First-principles data

| formula | symmetry | case | method | volume [Å3/atom] | experimental value |
|---|---|---|---|---|---|
| ScSn2 | I41/amd | - | DFT-r2SCAN | 24 | - |
| tetragonal LaC2 | I4/mmm | +1.2% biaxial strain in the (001) plane | DFT (LDA) | 16 | unstrained LaC2 (I4/mmm): volume = 16.95 Å³/atom (diffraction) |
| Sc$_2$O$_3$ | No. 12 | - | DFT-PBE | 13 | Sc2O3 (Ia-3): volume = 11.92 Å³/atom (diffraction) |
| TiS$_2$ | No. 186 | - | DFT (LDA) | 18 | TiS2 (C2/m): volume = 39.12 Å³/atom (diffraction) |